{"compound": "2H-molybdenum ditelluride", "system": "at 1 GPa", "method": "r2SCAN+rVV10", "remark": "without LO-TO splitting", "highest zone-center phonon frequency [cm⁻¹]": 295, "measured": "MoTe2 (P63/mmc) at ambient pressure: highest zone-centre phonon 290 cm⁻¹ (micro-Raman)"}
{"compound": "Bi3Se4", "space_group": "R-3m, no. 166", "method": "r2SCAN+rVV10", "interband ε2 (3 eV)": 31, "interband ε2 (5 eV)": 3.3}